Simulation summary

With r²SCAN with HSE06 band edges, we obtain for LaSi2 on SiGe(001) an electron barrier of 0.955 eV and a hole barrier of 0.0796 eV.

With r²SCAN+D3(BJ), we obtain for trigonal Hf2ZrSn2Se10 (space group P-3m1) a volume of 25.7 Å³ per atom.

With r²SCAN, we obtain for tetragonal Ti2ZnGa (space group P4/mmm) a log moment slope with log volume of 0.73.

With HSE06, we obtain for La on Ba's site in Ba2CaAl2P4 (space group C2/m) a transition level above valence band (+1/0) of 1.00 eV and a transition level below conduction band (+1/0) of 0.02 eV.

Measurements on CsSnI3 (Pnma) find a = 10.35, b = 4.763, c = 17.684 Å (300 K, diffraction, on the paper's own axes). With PBE, we obtain for yellow-phase caesium tin iodide a lattice constant a of 10.873 Å, a lattice constant b of 4.818 Å and a lattice constant c of 18.059 Å.

Calculations on monoclinic Ba3In3Sn (space group C2/m) with r²SCAN yield a mean Bader charge (Ba) of 1.16 e, a mean Bader charge (In) of -0.85 e and a mean Bader charge (Sn) of -0.95 e.

With HSE06, we obtain for monazite neodymium(III) phosphate (remark: 4f levels left out) a computed band gap of 7.48 eV.

With r²SCAN, we obtain for Ra3PaO6 (space group R-3) a net spin moment (with spin-orbit coupling) of 0.82 μB per formula unit.

With r²SCAN, we obtain for a-Zr63Pd37 (at.%) (remark: a learned potential made the glass) a density of 8.040 g/cm³, a mean coordination of 12.327, a mean bond length of 3.059 Å and a formation energy of -0.421 eV/atom.

With HSE06 + spin-orbit coupling, we obtain for p-type carriers in orthorhombic Mg7SiN6 (space group Ibam) a highest power factor over relaxation time (300 K) of 5.6 ×10¹⁰ W/(m K² s), a highest power factor over relaxation time (600 K) of 13 ×10¹⁰ W/(m K² s) and a highest power factor over relaxation time (900 K) of 19 ×10¹⁰ W/(m K² s).

Calculations on SrPtP (space group P-6m2) with LAK yield an energy of formation of -1.23 eV per atom.

With r²SCAN+rVV10, we obtain for Zn4TeSe3 (space group R3m) a mean on site force constant (Zn) of 98 N/m, a mean on site force constant (Te) of 153 N/m and a mean on site force constant (Se) of 134 N/m.